First-principles data

formula	symmetry	system	method	remark	result	experiment
Fr2KMnF6	I4/mmm	-	r2SCAN+U shifted to the HSE06 gap	-	static index of refraction (electronic only) 1.55; high-frequency dielectric constant 2.40; refractive index n (λ = 589 nm) 1.56; long-wavelength refractive-index anisotropy 0.039; birefringence at 589 nm 0.043; Vd 72	-
Na4BaSb2	R-3m	-	r2SCAN	-	mean atomic volume 31.6 Å³/atom	-
amorphous Ni66Si27P7	-	-	r2SCAN	a learned potential made the glass; some cells are partly ordered; this method failed its lab check	thermal conductivity κ at 600 K 10.1 W m-1 K-1	-
BaYBS4	P21/m	-	r2SCAN	-	mean atomic volume 22.2 Å³/atom	-
SbGaAlAs3	C2221	-	r2SCAN	-	density of states within about 0.4 eV of the Fermi energy 0.258 states/eV per atom	-
Na4MgIn3	P-4m2	-	r2SCAN	-	imaginary dielectric function ε2 (interband only) at 0.5 eV 24; imaginary dielectric function ε2 (interband only) at 0.75 eV 23; imaginary dielectric function ε2 (interband only) at 1 eV 16; imaginary dielectric function ε2 (interband only) at 1.25 eV 14; imaginary dielectric function ε2 (interband only) at 1.5 eV 25; imaginary dielectric function ε2 (interband only) at 2 eV 32	-
CrSbSe	P213	-	r2SCAN	without LO-TO splitting	highest optical phonon frequency at Γ 247 cm^-1	-
In3Se2S2	R-3m	-	r2SCAN	-	mean atomic volume 24.5 Å³/atom	-
Ti2Pd2GeSi	R3m	under biaxial strain of +1.2% in the (0001) plane	PBEsol	doubtful	mean high-frequency relative permittivity 21.38; directionally averaged long-wavelength refractive index 4.623	-
Cs2Se	Fm-3m	-	diffusion Monte Carlo on cohesion (with LDA's fixed nodes)	-	E_coh (DMC) 2.73 eV per atom	Cs2Se (phase not stated): cohesive energy 2.85 eV per atom (heats of formation)
BaMg5Au2	Immm	-	r2SCAN	-	K0 43 GPa	-
Tl3VSe4	I-43m	under biaxial strain of +4.5% in the (111) plane	HSE06	-	calculated minimum direct energy gap 2.234 eV	-
Gd4Mo4O11	Pbam	-	r2SCAN+U shifted to the HSE06 gap	-	na(589 nm) 2.80; refractive index n along [010] at λ = 589 nm 2.68; refractive index along the c axis at 589 nm 2.98	-
RbPrW2O8	C2/c	-	r2SCAN	4f levels left out	E_hull 0.0 meV/atom; crystallographic density Dx 7.02 g/cm³; ΔEf with SOC -2.721 eV per atom	-
Tl5Cu4S4	I4/m	-	r2SCAN	-	ΔHf -0.29 eV per atom	-
LaMg2PtAu	I4mm	-	r2SCAN	-	density of states at the Fermi energy 0.57 per eV per atom	-
CaF2-type uranium dinitride	-	negative charge carriers (e⁻)	r2SCAN+SOC	The undoped crystal's own electrons and holes change the coefficient by 10 μV/K or more up to 10¹⁹ per cm³ at 600 K and up to 10²⁰ at 900 K, and the second set's often at heavier doping and lower temperature too. Those values, of which some even have their sign reversed, hang on the gap, and on giving electrons and holes the same relaxation time. r2SCAN usually makes a gap too narrow. HSE06 gives these bands a gap of 1.35 eV	peak τ-scaled power factor σS²/τ at room temperature 40 ×10¹⁰ W/(m K² s); peak τ-scaled power factor σS²/τ at 600 K 85 ×10¹⁰ W/(m K² s); peak τ-scaled power factor σS²/τ at 900 K 96 ×10¹⁰ W/(m K² s)	-
Ca5Al2Sb6	Pbam	-	r2SCAN+SOC	The undoped crystal's own electrons and holes change the coefficient by 10 μV/K or more up to 10¹⁹ per cm³ at 600 K and up to 10²⁰ at 900 K, and the second set's often at heavier doping and lower temperature too. Those values hang on the gap, and on giving electrons and holes the same relaxation time. r2SCAN usually makes a gap too narrow. HSE06 gives these bands a gap of 0.55 eV	thermoelectric power of the undoped crystal at room temperature -50 μV K⁻¹; thermoelectric power of the undoped crystal at 900 K 32 μV K⁻¹	-
ZrVSi2O7	C2	opposite spins on successive (110) layers	mBEEF	-	magnetic moment 0.00 μB per atom	-
Li2PbSnCl6	R3	-	r2SCAN+rVV10	-	average net Bader charge per Li atom 0.91 e; average net Bader charge per Pb atom 1.35 e; average net Bader charge per Sn atom 1.35 e; average net Bader charge per Cl atom -0.75 e	-
film of Fm-3m lithium bromide (100) on R-3m cuprous chromite (1-102)	-	-	r2SCAN+rVV10 with HSE06 band edges	-	valence band step from CuCrO2 to LiBr -1.56 eV; conduction band step from CuCrO2 to LiBr 1.31 eV	-
Sc2Mo	P4/nmm	-	r2SCAN	-	resistivity × MFP, worst axis 36.0 ×10⁻¹⁶ Ω m²; charge-current spin polarization Pj -8 %	-
high cristobalite (silica)	-	-	r2SCAN	-	mean atomic volume 16.9 Å³/atom	volume 15.04 Å³/atom (diffraction)
film of I4/mmm Hf3Te2(001) on P-3c1 Mg4Nb2O9(0001)	-	-	r2SCAN+rVV10 with HSE06 band edges	this method failed a lab check: a barrier's change between two metals on one substrate	barrier height ΦBn 3.06 eV; barrier height ΦBp 2.19 eV	-
CoTiTeO6	P-31c	evaluated at temperature T = 600 K	r2SCAN+U	-	phononic part of the thermal conductivity 3.3 W m-1 K-1; isotopically pure κph 3.3 W m-1 K-1; lattice thermal conductivity κL for 100 nm grains 2.7 W m-1 K-1; lattice thermal diffusivity 0.97 mm²/s; volumetric specific heat at constant volume 3.40 MJ/(m³ K); heat-capacity-weighted anharmonic phonon linewidth as a percentage of frequency 4.3	-
amorphous Hf51La40Y9 oxide	-	-	r2SCAN+rVV10	a learned potential made the glass	dens. 7.645 g/cm³; elastic modulus 104.542 GPa; ⟨CN_cation⟩ 6.464; avg. bond length 2.282 angstrom; formation energy per atom -3.768 eV per atom	-
Ti5Se4	I4/m	-	HISS	-	density of states within about 0.4 eV of the Fermi energy 0.483 states/eV per atom	-
Sc3Cu4Si4	Immm	-	r2SCAN	-	EFG Vzz (Cu) -1.89 ×10²¹ V/m²; EFG asymmetry (Cu) 0.54; absolute value of eQV_zz/h at the copper nucleus 10.1 MHz; highest zero-field quadrupole resonance frequency of the Cu nuclei 5.27 MHz	-
ZnBrCl	Cmc21	-	r2SCAN+rVV10	-	effective mass of electrons in the layer plane 0.34 m_0; m*_DOS (electrons) 0.35 m_0; effective density of states in the conduction band at room temperature 5.3e+18 cm^-3; splitting between the lowest and second-lowest conduction bands 1.04 eV; hole effective mass mh* 1.8 m_0; hole effective mass parallel to the layers 1.5 m_0	-
MgHf3Pt2	Pmc21	-	PBEsol	-	ΔHf -0.76 eV per atom	-
Ti4InC2S	P-6m2	-	r2SCAN	-	R at λ = 450 nm 43 %; R at λ = 550 nm 51 %; R at λ = 633 nm 53 %; R at λ = 650 nm 52 %	-
C15H13ClO5	P-1	-	r2SCAN+rVV10	-	effective mass of electrons 10.00 m_0	-